Task: estimate the hybrid DFT (HSE06) result for SrRhP (strontium rhodium phosphide) (P63/mmc, hexagonal) (remark: doubtful: it includes the strain energy of another functional's geometry).
Answer: ΔHf -1.02 eV atom⁻¹

Task: estimate the DFT (r2SCAN) result for Sr4AlGe3 (strontium aluminum germanide) (Pmm2, orthorhombic).
Answer: ΔHf -0.63 eV atom⁻¹

Q: What does DFT (r2SCAN) give for half-Heusler HfIrSb?
A: The ΔHf is -1.04 eV atom⁻¹.

Task: estimate the DFT (r2SCAN) result for Li3InAs2 (lithium indium arsenide) (Ibam, orthorhombic).
Answer: ΔHf -0.62 eV atom⁻¹

Q: What does r2SCAN+U give for Cu2Ni2O5 (copper nickel oxide) (Pna21, orthorhombic)?
A: The ΔHf is -0.95 eV atom⁻¹.

Q: What does DFT (r2SCAN) give for Ce2Sc3Si4 (cerium scandium silicide) (Pnma, orthorhombic)?
A: The ΔHf is -0.83 eV atom⁻¹.

Q: What does DFT (r2SCAN) give for CuNb(PO4)2 (P21/m, monoclinic)?
A: The ΔHf is -2.23 eV atom⁻¹.

Q: What does revPBE+D3 give for hexagonal YAlO3 (P63/mmc)?
A: The ΔHf is -3.22 eV atom⁻¹.
In the lab, YAlO3 (perovskite, Pnma) shows a formation enthalpy of -1813.4 kJ/mol (298 K).

Task: estimate the PET-MAD (a learned potential that was trained on r2SCAN), at its own relaxed structure and not DFT's result for NiAs-type PtSn.
Answer: ΔHf -0.61 eV atom⁻¹
In the lab, PtSn (P63/mmc) shows a formation enthalpy of -117 kJ/mol, or -0.607 eV per atom (at 298 K, by direct calorimetry).

Task: estimate the r2SCAN+U+rVV10 result for CdMnGeO4 (Imma, orthorhombic).
Answer: ΔHf -1.80 eV atom⁻¹

Q: What does DFT (r2SCAN) give for intermetallic GdPd (Cmcm, orthorhombic)?
A: The ΔHf is -0.85 eV atom⁻¹.
When it is measured, the formation enthalpy is -165 kJ/mol (by direct synthesis calorimetry).

Task: estimate the MACE-MPA-0 (machine-learned potential) result for intermetallic V2NbFe (P4/mmm, tetragonal).
Answer: ΔHf -0.02 eV atom⁻¹

Task: estimate the hybrid DFT (HSE06) result for intermetallic LuRuIn5 (P4/mmm, tetragonal).
Answer: ΔHf -0.33 eV atom⁻¹

Q: What does DFT (PBE) give for Li2PbGeS4 (I-42m, tetragonal)?
A: The ΔHf is -0.83 eV atom⁻¹.

Task: estimate the DFT (r2SCAN) result for intermetallic YAu2Al2 (P4/nmm, tetragonal).
Answer: ΔHf -0.79 eV atom⁻¹

Q: What does rev-vdW-DF2 give for Zr2IClBr4 (Pm, monoclinic) (remark: doubtful: it includes the strain energy of another functional's geometry)?
A: The ΔHf is -1.64 eV atom⁻¹.

Q: What does DFT (r2SCAN) give for NaOsO2F2 (P21/c, monoclinic)?
A: The ΔHf is -1.97 eV atom⁻¹.

Q: What does DFT (r2SCAN) give for LaZn5 (Cmmm)?
A: The ΔHf is -0.10 eV atom⁻¹.
Measurements on LaZn5 (P6/mmm) find a formation enthalpy of -188.4 kJ/mol, or -0.3254 eV/atom (powder, 298 K, solution calorimetry in liquid tin).

Q: What does DFT (PBEsol) give for TiAlN2 (titanium aluminum nitride) (Cm, monoclinic)?
A: The ΔHf is -1.47 eV atom⁻¹.

Task: estimate the HSE06+D3 result for Ba3Er2P4S16 (Pbcn, orthorhombic).
Answer: ΔHf -1.39 eV atom⁻¹

Q: What does r2SCAN+U give for NaMnPuCl6 (sodium manganese plutonium chloride) (P-31c, trigonal)?
A: The ΔHf is -2.08 eV atom⁻¹.

Q: What does DFT (r2SCAN) give for Nb2HgZn2Al2Si2 (I4/mmm, tetragonal)?
A: The ΔHf is -0.05 eV atom⁻¹.

Task: estimate the DFT (r2SCAN) result for intermetallic Cr2FeIr8 (C2/m, monoclinic).
Answer: ΔHf -0.16 eV atom⁻¹

Task: estimate the B3LYP result for NaCu15Al16Se24S8 (P1, triclinic).
Answer: ΔHf -0.98 eV atom⁻¹